Q: What does PBEsol+DMFT give for Cr5Pb [Cmmm]?
A: The electronic heat capacity coefficient γ is 40.080 mJ/(mol K²).

Task: estimate the DFT (r2SCAN) result for NbRu3Si2 [P4/mmm].
Answer: energy above hull 43 meV/atom, cohesive energy 6.34 eV/atom, states at Fermi level 0.51 per eV per atom, unenhanced Sommerfeld coefficient 7.26 mJ/(mol K²) and density 9.32 g/cm³

Q: What does PBEsol+DMFT give for PdNiIn4 [P4/mmm]?
A: The electronic heat capacity coefficient γ is 6.636 mJ/(mol K²).

Task: estimate the DFT (r2SCAN) result for Gd6O12W [R-3].
Answer: isochoric heat capacity (50 K) 76 J/(mol K), isochoric heat capacity (100 K) 179 J/(mol K), isochoric heat capacity (200 K) 315 J/(mol K), isochoric heat capacity (298 K) 382 J/(mol K), isochoric heat capacity (600 K) 446 J/(mol K) and isochoric heat capacity (1000 K) 464 J/(mol K)

Task: estimate the DFT (r2SCAN) result for InPt4Rh [C2/m].
Answer: energy above hull 54 meV/atom, cohesive energy 5.34 eV/atom, states at Fermi level 1.06 per eV per atom, unenhanced Sommerfeld coefficient 15.06 mJ/(mol K²), density 17.64 g/cm³ and formation energy with spin-orbit coupling -0.228 eV/atom

Task: estimate the r2SCAN+DMFT at 600 K with a fixed double counting result for GePdTi [P-62m].
Answer: magnetic ions' share of the states at the poorer edge of the gap by DMFT, taken as 0 if there is no gap or a wide band sets it 0.00 % and electronic heat capacity coefficient by DMFT 1.77 mJ/(mol K²)

Q: What does PBEsol+DMFT give for 1T-PdSe2 (at 5 GPa)?
A: The electronic heat capacity coefficient γ is 3.138 mJ/(mol K²).

When GeRh (Pnma) is measured, the Sommerfeld coefficient is 3.54 mJ/(mol K²) (below 6 K, from the heat capacity, on a polycrystal).
Task: estimate the PBEsol+DMFT result for MnP-type GeRh.
Answer: electronic heat capacity coefficient γ 2.456 mJ/(mol K²)

Task: estimate the PBEsol+DMFT result for Ga2Hf6Ni [P-62m] ([0001] axis strained by -1.5%, remaining dimensions unchanged).
Answer: electronic heat capacity coefficient γ 22.950 mJ/(mol K²)

Task: estimate the DFT (r2SCAN) result for MoRu3Y2 [R-3m].
Answer: energy above hull 0.0 meV/atom, cohesive energy 5.75 eV/atom, states at Fermi level 0.66 per eV per atom, unenhanced Sommerfeld coefficient 9.36 mJ/(mol K²) and density 8.78 g/cm³

Task: estimate the PBEsol+DMFT result for CuRh [P4/mmm].
Answer: electronic heat capacity coefficient γ 12.736 mJ/(mol K²)

Task: estimate the DFT (r2SCAN) result for CoPdRh [P3m1].
Answer: energy above hull 61 meV/atom, cohesive energy 4.72 eV/atom, states at Fermi level 0.69 per eV per atom, unenhanced Sommerfeld coefficient 4.89 mJ/(mol K²) and density 11.04 g/cm³

Experimentally, Pd3Ta4Te16 (C2/m) has a Sommerfeld coefficient of 42.8 mJ/(mol K²) (from 4.5 to 7 K, from the heat capacity, on a dozen single crystals).
Task: estimate the r2SCAN+rVV10 result for Pd3Ta4Te16 [C2/m].
Answer: energy above hull 0.0 meV/atom, cohesive energy 4.15 eV/atom, states at Fermi level 0.38 per eV per atom, unenhanced Sommerfeld coefficient 20.5 mJ/(mol K²), density 8.18 g/cm³ and formation energy with spin-orbit coupling -0.375 eV/atom

Q: What does DFT (r2SCAN) give for Ni3Pt2Y [P6/mmm]?
A: The energy above hull is 57 meV/atom, the cohesive energy is 5.46 eV/atom, the states at Fermi level is 0.67 per eV per atom, the unenhanced Sommerfeld coefficient is 9.42 mJ/(mol K²), the density is 11.82 g/cm³ and the formation energy with spin-orbit coupling is -0.539 eV/atom.

Q: What does PET-OMAD-S (machine-learned potential) give for PtSiV6 [Pm-3]?
A: The lowest optical phonon at the zone centre (negative if imaginary) is 145.9 cm⁻¹, the mean linear thermal expansion coefficient at 300 K is 7.508 10⁻⁶/K, the mean Grüneisen parameter at 300 K is 1.596, the heat capacity at constant pressure at 300 K is 182.32 J/(mol K) and the entropy at 298.15 K is 206.56 J/(mol K).

Task: estimate the PBEsol+DMFT result for NiPtSn2Sr [P4/nmm].
Answer: electronic heat capacity coefficient γ 6.595 mJ/(mol K²)

Task: estimate the DFT (r2SCAN) result for P4TeY5 [Immm].
Answer: energy above hull 35 meV/atom, cohesive energy 5.47 eV/atom, states at Fermi level 0.19 per eV per atom, unenhanced Sommerfeld coefficient 4.4 mJ/(mol K²), density 4.79 g/cm³ and formation energy with spin-orbit coupling -1.827 eV/atom

Task: estimate the DFT (r2SCAN) result for BiO3Zn [R3].
Answer: isochoric heat capacity (50 K) 23.5 J/(mol K), isochoric heat capacity (100 K) 53.5 J/(mol K), isochoric heat capacity (200 K) 89.0 J/(mol K), isochoric heat capacity (298 K) 105.0 J/(mol K), isochoric heat capacity (600 K) 119.0 J/(mol K) and isochoric heat capacity (1000 K) 122.5 J/(mol K)

Task: estimate the DFT (r2SCAN) result for Cr3Cu2MnS8 [Pmna].
Answer: energy above hull 0.0 meV/atom, cohesive energy 4.10 eV/atom, states at Fermi level 0.33 per eV per atom, unenhanced Sommerfeld coefficient 11.1 mJ/(mol K²) and density 4.14 g/cm³

Task: estimate the DFT (r2SCAN) result for Ti2PdN [R3m].
Answer: energy above hull 69 meV/atom, cohesive energy 5.79 eV/atom, states at Fermi level 0.75 per eV per atom, unenhanced Sommerfeld coefficient 7.04 mJ/(mol K²) and density 7.09 g/cm³

Q: What does DFT (r2SCAN) give for CoGeNi [Pnma]?
A: The energy above hull is 68 meV/atom, the cohesive energy is 4.53 eV/atom, the states at Fermi level is 0.55 per eV per atom, the unenhanced Sommerfeld coefficient is 3.90 mJ/(mol K²) and the density is 9.17 g/cm³.

Task: estimate the PBEsol+DMFT result for Co4Rh5Zn [P4/mmm].
Answer: electronic heat capacity coefficient γ 94.08 mJ/(mol K²)

Task: estimate the r2SCAN+rVV10 result for CaIrSiSr [R3m].
Answer: energy above hull 56 meV/atom, cohesive energy 4.75 eV/atom, states at Fermi level 0.85 per eV per atom, unenhanced Sommerfeld coefficient 7.96 mJ/(mol K²), density 4.95 g/cm³ and formation energy with spin-orbit coupling -0.603 eV/atom

Task: estimate the r2SCAN+rVV10 result for HfK2PuTe4 [P2/m].
Answer: energy above hull 25 meV/atom, cohesive energy 4.03 eV/atom, states at Fermi level 0.47 per eV per atom, unenhanced Sommerfeld coefficient 8.88 mJ/(mol K²), density 6.24 g/cm³ and formation energy with spin-orbit coupling -1.226 eV/atom